DFT results

When NbS2 (P63/mmc) is measured, the Sommerfeld coefficient is 18.39 mJ/(mol K²) (below 10 K, from the heat capacity, on a polycrystal). 2H-NbS2 was studied in PBEsol+DMFT, where its Sommerfeld coefficient γ equals 7.725 mJ/(mol K²).
Within PBEsol+DMFT, Mn7CrCo [Fmm2] is found to have a Sommerfeld coefficient γ of 55.359 mJ/(mol K²).
Within PBEsol+DMFT, LuFeZn4 [F-43m] is found to have a Sommerfeld coefficient γ of 46.338 mJ/(mol K²).
Within PBEsol+DMFT, TaNiCo2 [No. 123] is found to have a Sommerfeld coefficient γ of 20.744 mJ/(mol K²).
In the lab, Ti2AlN (P63/mmc) shows a Sommerfeld coefficient of 5.92 mJ/(mol K²) (MAX phase, low-temperature heat capacity). Ti2AlN MAX phase was studied in PBEsol+DMFT, where its Sommerfeld coefficient γ equals 5.600 mJ/(mol K²).
In experiments on Fe3C (Pnma), the Sommerfeld coefficient is 6.24 mJ/(mol K²). Within PBEsol+DMFT, Fe3C [No. 182] is found to have a Sommerfeld coefficient γ of 47.00 mJ/(mol K²).
Within PBEsol+DMFT, the (010) surface plane of FeCr2S4 [No. 12] (6.2 Å thin film) is found to have a Sommerfeld coefficient γ of 54.908 mJ/(mol K²).
NbCo4Pt [F-43m] was studied in PBEsol+DMFT, where its Sommerfeld coefficient γ equals 68.16 mJ/(mol K²).